First-principles data

trigonal YAlN₂ [P3m1], +2% biaxial strain in the (0001) plane, other dimensions held; HSE06@PBE; computed direct band gap 3.233 eV
B1 BaSe; GGA-PBEsol; computed direct band gap 1.999 eV [measured: smallest direct gap 3.66 eV (NaCl type, single crystal, 2 K, direct gap at X point)]
hexagonal LiO, at 1.5 GPa; HSEsol; computed direct band gap 4.393 eV [measured: LiO (P63/mmc) at ambient pressure: optical gap 3.0 eV (powder, 295 K, UV/Vis diffuse reflectance)]
α-GaN, -3% uniaxial strain along [0001], other dimensions held; r²SCANh; computed direct band gap 3.260 eV [measured: unstrained GaN (wurtzite, P63mc): band gap 3.4 eV (at Γ)]
smithsonite (ZnCO3) [R-3c]; r²SCAN; computed direct band gap 5.259 eV
tetragonal TaNbO₅ [I4mm]; GGA-PBE; computed direct band gap 1.381 eV
rhombohedral ordered Ga₀.₅Al₀.₅Sb(11-20) slab [R3m], 4.4 Å film; PBE0@PBE; computed direct band gap 2.591 eV
trigonal ScAgSe₂ [P-3m1], +1.5% biaxial strain in the (0001) plane; B3LYP; computed direct band gap 2.285 eV